Simulation summary

With DFT (r2SCAN), we obtain for hexagonal Mn5Si3 a largest atomic magnetic moment of 3.25 μ_B, a magnetization of 1.62 T, a magnitude of the spin polarization at the Fermi level of 8 % and an energy of the lowest non-ferromagnetic order relative to the ferromagnetic state of 88 meV per magnetic atom. As measured, Mn5Si3 (P63/mcm) has an ordered moment of 2.3 μB (for Mn, the largest of the sites' moments).
Calculations on tetragonal ScPd15Zn4 [P4/mmm] with DFT (r2SCAN) yield a volume of 14.8 Å3/atom.
With hybrid DFT (HSE06), we obtain for orthorhombic Pb4SSeTe2 [Fmmm] a calculated electronic band gap of 0.75 eV.
With r²SCAN+rVV10, we obtain for TlAg2BiI6 [R3] a principal EFG component Vzz at the Tl site of 3.81 ×10²¹ V/m², a quadrupole asymmetry parameter for thallium of 0.00, a principal EFG component Vzz at the Bi site of 2.17 ×10²¹ V/m², a quadrupole asymmetry parameter for bismuth of 0.00, an abs(CQ) for Bi of 22.1 MHz and a highest nuclear quadrupole resonance frequency of bismuth of 3.69 MHz.